Calculated properties

According to PET-OMAD-S+D3(BJ) (machine-learned potential), beryllium selenide (BeSe) (space group No. 129) has a volume per atom of 17 Å3/atom. According to DFT-r2SCAN, MnSrN3 (space group No. 63) has a volume per atom of 14 Å3/atom. According to DFT-PBEsol, AlGa4CuTe8 (space group No. 111) has a volume per atom of 29 Å3/atom. At the r2SCAN+rVV10 level, Mg3HgTe4 (space group P-43m) shows a volume per atom of 34 Å3/atom. At the PET-MAD-S 1.6 (machine-learned potential) level, Au2Cu2SnSb (space group I4mm) shows a volume per atom of 19 Å3/atom. At the DFT-r2SCAN level, AlInPd4Y2 (space group No. 164) shows a volume per atom of 19 Å3/atom. At the r2SCAN+rVV10 level, PuKTe4 (space group No. 125) shows a volume per atom of 34 Å3/atom. At the r2SCAN+U level, NbUSrO6 (space group No. 163) shows a volume per atom of 16 Å3/atom. At the DFT-PBEsol level, InCuSTe (space group No. 24) shows a volume per atom of 25 Å3/atom. According to HSE12, Sr2Ir2AlSi (space group P4mm) has a volume per atom of 24 Å3/atom. According to DFT (LDA), LuSbSe (space group I4/mmm) has a volume per atom of 23 Å3/atom. According to PET-OMat-S (machine-learned potential), TiWNiAl5 (space group P2) (+1.5% uniaxial strain along [010]) has a volume per atom of 15 Å3/atom. According to r2SCAN+U+rVV10, Ag2MnBr5 (space group Cm) has a volume per atom of 28 Å3/atom. At the DFT-r2SCAN level, NbCoPd7 (space group Imm2) shows a volume per atom of 15 Å3/atom. According to MACE-MPA-0 (machine-learned potential), TiNiSi (space group P4/nmm) has a volume per atom of 13 Å3/atom. Experimentally, TiNiSi (Pnma) has a volume of 13.19 Å³/atom (diffraction). According to SevenNet-0+D3(BJ) (machine-learned potential), SbOBr (space group P4/nmm) has a volume per atom of 20 Å3/atom.